DFT results

Calculations on K3SbTe3 (space group R3m) with r²SCAN yield a softest optical mode frequency at q = 0 (negative if unstable) of 45.32 cm^-1.

Calculations on Ca₃Ag₂ (space group #127) with PET-OMat-S (machine-learned potential) yield a softest optical mode frequency at q = 0 (negative if unstable) of 62.27 cm^-1.

With PET-MAD-S 1.6 (machine-learned potential), we obtain for Ta₂V₂C₃ (space group #160) a softest optical mode frequency at q = 0 (negative if unstable) of 112.3 cm^-1.

Calculations on Cs3TaS2Se2 (space group Fmm2) with HSE yield a softest optical mode frequency at q = 0 (negative if unstable) of 32.82 cm^-1.

Calculations on NbRuIr₂ (space group #123) with PET-MAD-S 1.6 (machine-learned potential) yield a softest optical mode frequency at q = 0 (negative if unstable) of 114.1 cm^-1.

With GGA-PBEsol, we obtain for ZrNi₆Al (space group #123) (+3% biaxial strain parallel to (110), zero out-of-plane strain) a softest optical mode frequency at q = 0 (negative if unstable) of 126.2 cm^-1.

Calculations on Tl3ClBr2 (space group P-3m1) with LDA yield a softest optical mode frequency at q = 0 (negative if unstable) of 38.40 cm^-1.

With rev-vdW-DF2, we obtain for 2H-SnS₂ (space group #164) a softest optical mode frequency at q = 0 (negative if unstable) of 194.2 cm^-1, a Tr(κL)/3 at 300 K of 9.373 W/m·K, a 300 K lattice thermal conductivity (LTC) transverse to the c axis of 12.85 W/m·K, a lattice contribution to the c-axis thermal conductivity at 300 K of 2.414 W/m·K and a mean κ_lat of the monoisotopic crystal at T = 300 K of 9.554 W/m·K. Experimentally, SnS2 (P-3m1) has a thermal conductivity of 3.45 W/(m K) (nanostructure, 16 nm, in the basal plane, 295 K, microfabricated thermoelectric measurement platform).